formula; symmetry; case; functional; remark; result; lab value
VMn2Tl3Se6; No. 12; -; DFT-r2SCAN; -; energy of formation -0.71 eV per atom; -
RhMoTiZr; No. 99; -; DFT-r2SCAN; -; "shear modulus 45.4 GPa; Young's modulus 126 GPa; Poisson ratio 0.38; density 8.43 g/cm³; hydrostatic bulk modulus 178 GPa; universal anisotropy index 1.6"; -
GaFeCo2; No. 123; -; DFT-r2SCAN; -; energy of formation -0.20 eV per atom; GaFeCo2 (Fm-3m): formation enthalpy -103 kJ/mol (at 298 K, by direct synthesis calorimetry)
LiCsP2O6; No. 43; -; DFT-r2SCAN; -; volume 15.3 Å³ per atom; volume 15.28 Å³/atom (diffraction)
V2F7; C2/c; -; r²SCAN+U; -; bulk modulus 27 GPa; -
Nb2MgS6; No. 12; -; B1WC; -; calculated band gap 2.16 eV; -
C4H10N12O8; No. 15; at 6 GPa; r²SCAN+D3(BJ); -; "density 2.167 g/cm³; mean distance to the nearest neighbour 1.169 Å; shortest distance from O to its first shell of neighbours 0.975 Å; longest distance from O to its first shell of neighbours 1.455 Å; change in volume -18.75 %"; -
C18H12Cl4; P-1; -; HSE06+D3(BJ); doubtful: the cell isn't fully relaxed; mean electron mass 0.65 electron masses; -
1T-TaS2; -; +3.6% uniaxial strain along [11-20], other dimensions held; optB88-vdW; -; "density of states within about 0.2 eV of the Fermi level 0.589 states/eV per atom; mean Fermi velocity 4.698 10⁵ m/s; energy relative to the unstrained cell 12.93 meV/atom; uniaxial stress, positive in tension 5.461 GPa"; -
C12H4F4I2N2; No. 2; -; r²SCAN+rVV10; -; distance to the next valence band 0.05 eV; -
delafossite CoCuO2; No. 166; temperature: 300; r²SCAN+U+rVV10; -; "lattice thermal conductivity in its best direction at 300 K by the Boltzmann equation in r2SCAN+U 125.21 W/(m K); mean lattice thermal conductivity with one isotope of each element at 300 K by the Boltzmann equation in r2SCAN+U 128.03 W/(m K); share of the heat-carrying phonons' scattering that is by four-phonon collisions at 300 K by the Boltzmann equation in r2SCAN+U 12.0 %; free path beyond which half of the heat is carried at 300 K by the Boltzmann equation in r2SCAN+U 149.7 nm; lattice thermal conductivity along a at 300 K by the Boltzmann equation in r2SCAN+U 125.21 W/(m K); lattice thermal conductivity along b at 300 K by the Boltzmann equation in r2SCAN+U 125.21 W/(m K)"; -
CdCeCl6; No. 12; -; DFT-HSE06; -; calculated layer band gap 2.95 eV; -
Zr0.58Al0.37Ti0.05O1.815 glass; -; -; r²SCAN+rVV10; a learned potential made the glass; "harmonic heat capacity (100 K) 0.187 J/(g K); harmonic heat capacity (150 K) 0.306 J/(g K); harmonic heat capacity (200 K) 0.404 J/(g K); harmonic heat capacity (250 K) 0.479 J/(g K); harmonic heat capacity (300 K) 0.534 J/(g K); harmonic heat capacity (400 K) 0.607 J/(g K)"; -
In2BaO4; No. 11; -0.8% biaxial strain in the (100) plane; TPSSh; -; calculated band gap 3.28 eV; unstrained In2BaO4 (monoclinic, P21/c): band gap 2.8 eV (powder, diffuse reflectance)
PdNi2Sc9; No. 71; -; DFT-HSE06; -; "density of states within about 0.4 eV of the Fermi level 0.761 states/eV per atom; highest zone-centre vibration of the computed cell 256.8 cm⁻¹"; -
PbPa2C; No. 164; -; DFT-r2SCAN; -; bulk modulus 91 GPa; -